CaGeSi (space group R-3m)
functional: r²SCAN
per-atom electron population of the occupied Ge(4s) states: 1.5
Ge 4s-band center vs. EF (occupied states): -8.65 eV
per-atom electron population of the occupied Ge(4p) states: 3.1
Ge 4p-band center vs. EF (occupied states): -2.99 eV
per-atom electron population of the occupied Si(3p) states: 3.2
Si 3p-band center vs. EF (occupied states): -3.90 eV

Ag₂CuSr₆ (space group C2/m)
functional: r²SCAN
cell volume per atom: 39.5 Å3/atom

SrRu2Si2 (space group Fddd)
functional: r²SCAN
average QTAIM atomic volume of Sr: 18.6 Å^3
average QTAIM atomic volume of Ru: 23.3 Å^3
average QTAIM atomic volume of Si: 15.7 Å^3

PdCs₂I₂Br₄ (space group I4/mmm), holes
functional: HSE06+SOC
(PF/τ)_max (300 K): 8.4 ×10¹⁰ W/(m K² s)
(PF/τ)_max (600 K): 21 ×10¹⁰ W/(m K² s)
(PF/τ)_max (900 K): 31 ×10¹⁰ W/(m K² s)

B1 GaN
functional: r²SCAN
electron effective mass: 0.24 m_0
lab value: GaN (P63mc): electron mass = 0.22 m_e (300 K, experimental literature value)

CoLaSi (space group P2₁/c)
functional: r²SCAN
modulus of rigidity: 30.0 GPa
Young modulus: 79.6 GPa
Poisson's ratio (μ): 0.33
density ρ: 6.38 g cm⁻³
bulk modulus (K): 74.0 GPa

GaInAg₂S₄ (space group I4̄)
functional: r²SCAN+SOC
remark: The undoped crystal's own electrons and holes change the coefficient by 10 μV/K or more up to 10¹⁸ per cm³ at 900 K, and the second set's often at heavier doping and lower temperature too. Those values hang on the gap, and on giving electrons and holes the same relaxation time. r2SCAN usually makes a gap too narrow. HSE06 gives these bands a gap of 1.83 eV
ratio of a-axis electrical conductivity to relaxation time at 600 K without doping: 7e-05 ×10¹⁸ per Ω m s
ratio of a-axis electrical conductivity to relaxation time at 900 K without doping: 0.0061 ×10¹⁸ per Ω m s
ratio of c-axis electrical conductivity to relaxation time at 600 K without doping: 7.6e-05 ×10¹⁸ per Ω m s
ratio of c-axis electrical conductivity to relaxation time at 900 K without doping: 0.0065 ×10¹⁸ per Ω m s

VMg₂Y₃S₈ (space group R3̄m)
functional: r²SCAN
energy offset ΔE to the next same-spin valence band: 0.06 eV